Simulation summary

HSE06 with spin-orbit coupling gives Cu2MgIn2S5 in C2221 a calculated band gap of 1.56 eV.

hybrid DFT (HSE06) predicts that AgSn2 in Fm-3m (on the lattice of CuSn2) has a calculated band gap of 0.00 eV.

r2SCAN+SOC gives chromium hafnium arsenide (CrHfAs2) in P-3m1 (+1% biaxial strain parallel to (0001)) a calculated band gap of 0.00 eV.

In the lab, Ca2Nb2O7 (phase not stated) shows a band gap of 4.3 eV (powder). G0W0 with spin-orbit coupling predicts that monoclinic Ca2Nb2O7 has a calculated band gap of 5.10 eV.

DFT (PBEsol) predicts that tungsten nickel phosphide (WNiP) in P-62m has a calculated band gap of 0.00 eV.

M06-SX predicts that barium zinc oxide (BaZnO2) in Cmcm has a calculated band gap of 4.15 eV.

HSE12 gives AlGaSeSTe in Cc a calculated band gap of 3.11 eV.

DFT (r2SCAN) gives yttrium platinum zinc silicide (Y2Pt3ZnSi4) in P-4m2 a calculated band gap of 0.00 eV.

hybrid DFT (HSE06) gives sodium thallium aluminum bromide (NaTl2AlBr6) in P-3m1 a calculated band gap of 4.35 eV.

HSE06+D3 predicts that C7H4F2Se in P2_1/m has a calculated band gap of 2.14 eV.

Experiment gives Tl2SnAs2Se6 (P-3) a band gap of 1.08 eV (powder, diffuse reflectance). hybrid DFT (HSE06) gives Tl2SnAs2Se6 in P-3 a calculated band gap of 1.13 eV.

DFT (r2SCAN) predicts that the Mg-Cu-Be compound Mg2Cu2Be15 in R-3m has a calculated band gap of 0.00 eV.

hybrid DFT (HSE06) gives the Co-Ni-Ga compound CoNi2Ga in P4/mmm (-2% biaxial strain parallel to (001)) a calculated band gap of 0.00 eV.

hybrid DFT (HSE06) predicts that LaTaO4 in P2/c has a calculated band gap of 5.55 eV.

hybrid DFT (HSE06) gives zirconium iron silicide (Zr3Fe8Si) in R3m a calculated band gap of 0.00 eV.

hybrid DFT (HSE06) predicts that K2ZrSb2Se6 in C2/m has a calculated band gap of 1.71 eV.